Simulation summary

formula & symmetry & system & expt. & method & result \\
\hline
NbTaMo$_{2}$ & Fm-3m, No. 225 & - & - & PET-OMAD-S (machine-learned potential) & lowest optical-branch frequency at the BZ center (negative for an imaginary mode) 175.3 cm-1; average linear thermal expansion coefficient at 300 K 6.779 ppm/K; Grüneisen γ(300 K) 1.763; heat capacity C$_{p}$ at 300 K 95.16 J/(mol K); 298.15 K entropy 128.12 J/(mol K) \\
Cr & Im-3m, No. 229 & - & linear thermal expansion coefficient = 6.2 10⁻⁶/K (298 K, wrought), Grüneisen parameter = 1.19, heat capacity = 23.9 J/(mol K) (300 K), standard entropy = 23.62 J/(mol K) (bcc, 298 K) & PET-OMAD-S (machine-learned potential) & average linear thermal expansion coefficient at 300 K 8.576 ppm/K; Grüneisen γ(300 K) 1.916; heat capacity C$_{p}$ at 300 K 22.48 J/(mol K); 298.15 K entropy 22.98 J/(mol K) \\
KLaO$_{2}$ & R-3m, No. 166 & - & - & DFT-PBEsol & 298.15 K entropy 115.04 J/(mol K) \\
In$_{2}$AlAs$_{3}$ & I-4m2, No. 119 & - & - & PET-OMAD-S (machine-learned potential) & lowest optical-branch frequency at the BZ center (negative for an imaginary mode) 49.83 cm-1; average linear thermal expansion coefficient at 300 K 6.231 ppm/K; Grüneisen γ(300 K) 0.731; heat capacity C$_{p}$ at 300 K 140.46 J/(mol K); 298.15 K entropy 215.10 J/(mol K) \\
TaRuGe & Pnma & element: Ge & - & PBEsol, harmonic & ratio of upper to lower edge frequency of the lowest phonon band gap (PBEsol, 1 if no gap) 1; ZPE (PBEsol) 31.7 meV/atom; S$_{vib}$ (298 K, PBEsol) 102.6 J/(mol K); Ge-projected mean phonon frequency from PBEsol 225 cm-1; PBEsol average force constant of germanium 242 N/m; one-dimensional root mean square displacement of germanium atoms at 0 K (PBEsol) 0.0367 angstrom \\
pyrite-type MgTe$_{2}$ & - & - & - & DFT-PBEsol & lowest optical-branch frequency at the BZ center (negative for an imaginary mode) 52.91 cm-1; average linear thermal expansion coefficient at 300 K 13.12 ppm/K; Grüneisen γ(300 K) 1.206; heat capacity C$_{p}$ at 300 K 72.75 J/(mol K); 298.15 K entropy 122.01 J/(mol K) \\
CuBe & Cmcm, No. 63 & - & - & a learned potential, harmonic, at constant volume, on a structure that the potential relaxed and DFT didn't & harmonic phonon heat capacity at 298 K calculated with a machine-learned potential 40.8 J/(mol K) \\
Li$_{4}$WO$_{5}$ & Cc, No. 9 & - & - & r²SCAN+U, harmonic, at constant volume & harmonic lattice specific heat at T = 298 K at the r²SCAN+U level 183 J/(mol K) \\
Cs2MgSiO4 & F-43m & temperature: 300 & - & PET-OMAD, anharmonic (SCPH), at 300 K (on a structure that the potential relaxed and DFT didn't) & volume at 300 K from SCPH with a machine-learned potential 17.43 A^3/atom; S$_{vib}$ (300 K, SCPH, MLIP) 224.8 J/(mol K) \\
CaNiN & P4/mmm & at: M & - & r²SCAN, harmonic, at constant volume & isochoric heat capacity at 298 K from r2SCAN harmonic lattice dynamics 60.3 J/(mol K) \\
K3Bi & P63/mmc & temperature: 300 & volume = 45.17 Å³/atom (diffraction), standard entropy = 198 J/(mol K) (298 K) & PET-OMAD, anharmonic (SCPH), at 300 K (on a structure that the potential relaxed and DFT didn't) & volume at 300 K from SCPH with a machine-learned potential 45.54 A^3/atom; S$_{vib}$ (300 K, SCPH, MLIP) 214.4 J/(mol K) \\
La4Ge3 & I-43d & - & - & a learned potential, quasi-harmonic to first order, at constant pressure, on a structure that the potential relaxed and DFT didn't & heat capacity at constant pressure at 300 K by a learned potential 171.5 J/(mol K) \\
β-TiCu$_{4}$ & - & - & melting point = 870 °C (β, incongruent, peritectic) & PET-MAD, by thermodynamic integration & uMLIP-predicted melting point 1231 K; uMLIP-predicted latent heat of melting 64.5 kJ/mol; solid-to-liquid volume change predicted by a foundation-model potential 4.0 % \\
Na3PO4 & P21/m & - & Na3PO4 (P-421c): standard entropy = 41.54 cal/(mol K) (298.15 K, adiabatic calorimetry) & a learned potential, harmonic, on a structure that the potential relaxed and DFT didn't & MLIP ratio of the top to the bottom of the first phonon gap (1 if gapless) 1.26; MLIP zero-point energy E$_{ZPE}$ 74.6 meV/atom; vibrational contribution to the entropy at T = 298 K (ML potential) 168.0 J/(mol K) \\
AgAl$_{3}$ & P-6m2, No. 187 & - & - & PET-OMAD-S (machine-learned potential) & lowest optical-branch frequency at the BZ center (negative for an imaginary mode) 75.07 cm-1; average linear thermal expansion coefficient at 300 K 16.73 ppm/K; Grüneisen γ(300 K) 1.949; heat capacity C$_{p}$ at 300 K 95.72 J/(mol K); 298.15 K entropy 127.80 J/(mol K) \\
KCuS & Pnma & element: Cu & - & harmonic phonons in HSE06 (as a correction to r²SCAN's) & ω$_{upper}$/ω$_{lower}$ of the lowest phonon gap (HSE06, 1 if none) 1.35; HSE06 zero-point energy 28.8 meV/atom; HSE06 vibrational entropy S$_{vib}$ at 298 K 117.0 J/(mol K); HSE06 harmonic constant-volume heat capacity C$_{V}$ at 298 K 70.2 J/(mol K); Cu phonon band center from HSE06 135 cm-1; average force constant of copper (HSE06) 115 N/m \\
K4ZnP2 & R-3m & - & - & PET-OMAD-S (machine-learned potential) & 298.15 K entropy 291.27 J/(mol K) \\
Ge$_{2}$P & F-43m, No. 216 & - & - & PBEsol, quasi-harmonic to first order, at constant pressure, with the electrons' part, if any & constant-pressure heat capacity at 300 K calculated with PBEsol 68.7 J/(mol K) \\
Rh$_{2}$BeGe & Fm-3m, No. 225 & - & - & PBEsol, harmonic, at constant volume & harmonic C$_{v}$(298 K) from PBEsol 90.8 J/(mol K) \\
half-Heusler YAuPb & - & - & - & PET-OMAD-S (machine-learned potential) & lowest optical-branch frequency at the BZ center (negative for an imaginary mode) 112.0 cm-1; average linear thermal expansion coefficient at 300 K 13.54 ppm/K; Grüneisen γ(300 K) 1.915; heat capacity C$_{p}$ at 300 K 74.79 J/(mol K); 298.15 K entropy 134.28 J/(mol K) \\
Si2N2O & Cmc21 & at 12 GPa & Si2N2O (Cmc21) at ambient pressure: linear thermal expansion coefficient = 4.3 10⁻⁶/K (ceramic, 298 to 1273 K); Si2N2O (sinoite, Cmc21) at ambient pressure: standard entropy = 44.26 J/(mol K) (298.15 K) & PET-OMAD-S (machine-learned potential) & lowest optical-branch frequency at the BZ center (negative for an imaginary mode) 215.0 cm-1; average linear thermal expansion coefficient at 300 K 2.941 ppm/K; Grüneisen γ(300 K) 0.467; heat capacity C$_{p}$ at 300 K 67.00 J/(mol K); 298.15 K entropy 50.80 J/(mol K) \\
Cs2NaSbSe4 & I-42m & - & - & a learned potential, harmonic, on a structure that the potential relaxed and DFT didn't & MLIP ratio of the top to the bottom of the first phonon gap (1 if gapless) 1.05; MLIP zero-point energy E$_{ZPE}$ 21.1 meV/atom; vibrational contribution to the entropy at T = 298 K (ML potential) 368.0 J/(mol K) \\
Al$_{2}$PSb & P3m1, No. 156 & - & - & PET-OMAD-S (machine-learned potential) & 298.15 K entropy 113.04 J/(mol K) \\
TaNiH2 & Cmcm & element: H & - & a learned potential, harmonic, on a structure that the potential relaxed and DFT didn't & MLIP ratio of the top to the bottom of the first phonon gap (1 if gapless) 1.05; MLIP zero-point energy E$_{ZPE}$ 136.4 meV/atom; vibrational contribution to the entropy at T = 298 K (ML potential) 73.2 J/(mol K); MLIP-predicted mean hydrogen phonon frequency 1312 cm-1; single-axis rms vibrational amplitude of hydrogen at 298 K with a machine learning interatomic potential 0.125 angstrom \\